As measured, CuLa2O4 (Cmce) has a volume of 13.58 Å³/atom (diffraction). With LDA, we obtain for T′-CuLa2O4 a volume of 13.9 Å³ per atom.
Calculations on MoTiSe2Te2 (space group P3m1) with LDA (remark: doubtful: it includes the strain energy of another functional's geometry) yield an energy of formation of -0.62 eV per atom.
Calculations on FeAgLaCaO6 (space group P1) with r2SCAN+U yield an elastic constant (C45) of -2.1 GPa, an elastic constant (C46) of 3.9 GPa and an elastic constant (C56) of -1.3 GPa.
When the interface of ZnTe with CdSe is measured, the valence band offset is 0.7 eV (ZnTe's edge is the higher, derived from conduction offset and gaps). When the interface of ZnTe with CdSe (zincblende) is measured, the conduction band offset is 1.22 eV (in size, film, type II alignment, x-ray photoelectron spectroscopy). Calculations on the interface of CdSe with ZnTe, (110) orientation, at the in-plane lattice constant of ZnTe with HSE06 + spin-orbit coupling yield an electron barrier from the first layer into the second of 1.37 eV, a hole barrier from the first layer into the second of -0.760 eV, a calculated first layer's gap of 1.38 eV and a calculated second layer's gap of 1.99 eV.
With HSE06, we obtain for Re2Pm5O12 (space group C2/m) (remark: 4f moments left out) a sizes of the largest moments within atomic spheres (Re) of 0.81 μB and a sizes of the largest moments within atomic spheres (O) of 0.11 μB.
With HSE06 + spin-orbit coupling, we obtain for Zn2Ba3As4 (space group C2/m) a undoped Seebeck coefficient (third, 300 K) of 13 μV/K, a undoped Seebeck coefficient (third, 600 K) of 43 μV/K and a undoped Seebeck coefficient (third, 900 K) of 72 μV/K.
Calculations on Al2NiRh (space group Fm-3m) with r2SCAN yield a density of states within about 0.2 eV of the Fermi level of 0.597 states/eV per atom, a mean Fermi velocity of 4.979 10⁵ m/s, a Drude plasma energy (mean over directions) of 6.546 eV, a resistivity times mean free path, ρλ (mean over directions) of 7.468 10⁻¹⁶ Ω m² and an energy relative to the P4/mmm structure of 35.13 meV/atom.
With r2SCAN with HSE06 band edges, we obtain for Sm on Ba's site in BaTiO3 (space group C2221) (site 8c at 0.01 0.33 0.1, in the growth that favours it most) (remark: further charges may be stable) a formation energy with Fermi level at valence band top (charge +1) of -3.07 eV.
Calculations on BiSrK (space group F-43m) with PBEsol yield a Poisson's ratio (Hill average) of 0.279, a longitudinal speed of sound in a polycrystal of 2.849 km/s, a transverse speed of sound in a polycrystal of 1.578 km/s and an elastic Debye temperature of 148.7 K.
With r2SCAN, we obtain for K2NbF4 (space group I4/mmm) a density of states within about 0.2 eV of the Fermi level of 0.764 states/eV per atom.
Calculations on FeB-type ZrGe(001) on a hexagonal BeO(10-10) substrate with r2SCAN+rVV10 yield a shortest distance across of 2.47 Å and an interface dipole of 0.62 eV.
With r2SCAN, we obtain for YMgRh4Ga2 (space group P4/mmm) a reflectance (450 nm) of 45 %, a reflectance (550 nm) of 52 %, a reflectance (633 nm) of 54 % and a reflectance (650 nm) of 52 %.
Calculations on Al at the Y position complexed with Hf at the Y position in cubic Y2O3 with HSE06 yield a binding energy (positive if they attract) (Al_Y(+1) + Hf_Y(+1) → Al_Y–Hf_Y(+2)) of -0.02 eV, a binding energy (positive if they attract) (Al_Y(0) + Hf_Y(+1) → Al_Y–Hf_Y(+1)) of 0.21 eV, a binding energy (positive if they attract) (Al_Y(0) + Hf_Y(0) → Al_Y–Hf_Y(0)) of 0.36 eV and a binding energy (positive if they attract) (Al_Y(-1) + Hf_Y(0) → Al_Y–Hf_Y(-1)) of 0.36 eV.
Calculations on AlZnAsSe (space group R3m) (T/K = 600) with r2SCAN yield a lattice thermal conductivity of 8.1 W/(m K), an isotopically pure lattice thermal conductivity of 8.2 W/(m K), a lattice thermal conductivity in 100 nm grains of 4.9 W/(m K), a lattice thermal diffusivity of 4.6 mm²/s, an isochoric heat capacity of 1.78 MJ/(m³ K) and a heat capacity weighted anharmonic linewidth percent of frequency of 1.8.
With r2SCAN with HSE06 band edges, we obtain for a Ti-on-Mg antisite in TiMg4N4 (space group P-1) (Wyckoff position 2i (0.25, 0.74, 0.5), at the chemical potential limit that most favours the defect) (remark: further charges may be stable) a formation energy with Fermi level at valence band top (charge +2) of -3.10 eV.
With rev-vdW-DF2, we obtain for MoH3F3 (space group R3m) (at 8 GPa) a hole mass (harmonic mean over directions) of 1.488 m_e.